Calculations on orthorhombic SrMn3P3O12 in No. 74 with r2SCAN+U yield a cell volume per atom of 12.5 Å³ per atom. Measurements on SrMn3P3O12 (Imma) find a volume of 12.40 Å³/atom (296 K, diffraction).
With r2SCAN+rVV10, we obtain for Ca3Y3ScSe8 in R-3m a cell volume per atom of 25.5 Å³ per atom.
Calculations on rhombohedral MoSc3O6 in No. 148 with HSE06 yield a cell volume per atom of 11.9 Å³ per atom.
Calculations on ZrNb3Si2 in Fmm2 with SOGGA11 yield a cell volume per atom of 17.1 Å³ per atom.
Calculations on orthorhombic SnSrO2 in No. 59 with r2SCAN+rVV10 yield a cell volume per atom of 20.5 Å³ per atom.
Calculations on orthorhombic VTiB2 in No. 26 with PET-OMAD-S (machine-learned potential) yield a cell volume per atom of 9.6 Å³ per atom.
With r2SCAN, we obtain for BaRhAsO6 in P312 a cell volume per atom of 14.3 Å³ per atom.
With r2SCAN+rVV10, we obtain for monoclinic C7H4NO4Rh in No. 14 a cell volume per atom of 11.3 Å³ per atom.
Calculations on orthorhombic Ga5Pd2Y in No. 71 with r2SCAN yield a cell volume per atom of 17.6 Å³ per atom.
Calculations on fcc Ir in No. 225 with optB88-vdW yield a cell volume per atom of 14.6 Å³ per atom. As measured, it has a volume of 14.15 Å³/atom (diffraction).
With PET-OMat-S (machine-learned potential), we obtain for L12 SnNi3 a cell volume per atom of 12.9 Å³ per atom. Experiment gives it a volume of 13.03 Å³/atom (diffraction).
Calculations on Sc3Mg3PdAu2 in P-62m with r2SCAN yield a cell volume per atom of 19.8 Å³ per atom.
Calculations on tetragonal InAg2GeS4 in No. 82 with r2SCAN yield a cell volume per atom of 24.0 Å³ per atom.
Calculations on tetragonal Zn2CdSTe2 in No. 119 (under uniaxial strain of -1.5% in the [001] direction) with PBEsol yield a cell volume per atom of 26.5 Å³ per atom.
Calculations on monoclinic Sc3BiS6 in No. 11 with r2SCAN yield a cell volume per atom of 21.0 Å³ per atom.
With r2SCAN, we obtain for cubic SnCuIrHf in No. 216 a cell volume per atom of 16.7 Å³ per atom.
With r2SCAN+rVV10, we obtain for Ga3PSe3 in Cmc21 a cell volume per atom of 23.1 Å³ per atom.
With r2SCAN+rVV10, we obtain for monoclinic Nb2RuO7 in No. 14 a cell volume per atom of 11.4 Å³ per atom.
Calculations on triclinic CoLi4O4 in No. 2 with r2SCAN+U yield a cell volume per atom of 9.8 Å³ per atom.
With PBEsol, we obtain for tetragonal SnPtSr in No. 129 a cell volume per atom of 26.2 Å³ per atom. As measured, SnPtSr (Pnma) has a volume of 23.97 Å³/atom (diffraction).
With r2SCAN, we obtain for monoclinic ordered Mg0.5Zn1.5Pd in No. 15 a cell volume per atom of 14.6 Å³ per atom.
Calculations on monoclinic Al6NiCoTa4 in No. 10 with r2SCAN yield a cell volume per atom of 14.6 Å³ per atom.
Calculations on 1T-TaS2 ((0001) plane strained biaxially by +2.4%) with r2SCAN+D3(BJ) yield a cell volume per atom of 20.1 Å³ per atom. When unstrained TaS2 (Fmm2) is measured, the volume is 35.06 Å³/atom (diffraction).
Calculations on monoclinic Sn3IrCa3 in No. 12 with r2SCAN yield a cell volume per atom of 26.7 Å³ per atom.
Calculations on orthorhombic Np2OCl8 in No. 71 with r2SCAN+rVV10 yield a cell volume per atom of 31.6 Å³ per atom.
Calculations on triclinic Bi2LiCl7 in No. 2 with r2SCAN+rVV10 yield a cell volume per atom of 27.9 Å³ per atom.
With r2SCAN, we obtain for hexagonal PdYbAs in No. 189 a cell volume per atom of 19.0 Å³ per atom.
With r2SCAN+rVV10, we obtain for NaAg2OsCl8 in P2/m a cell volume per atom of 23.6 Å³ per atom.
Calculations on orthorhombic Hf2ScSb in No. 63 with r2SCAN yield a cell volume per atom of 23.0 Å³ per atom.
With PBEsol, we obtain for cubic NbFeF6 in No. 225 (under an applied pressure of 4.5 GPa) a cell volume per atom of 15.2 Å³ per atom. When NbFeF6 (R-3) at ambient pressure is measured, the volume is 14.92 Å³/atom (diffraction).
Calculations on BaScAgS2Se in Cmcm (at 3 GPa) with PET-OMAD-S (machine-learned potential) yield a cell volume per atom of 21.9 Å³ per atom.
With WC, we obtain for trigonal AlIr in No. 156 a cell volume per atom of 14.4 Å³ per atom.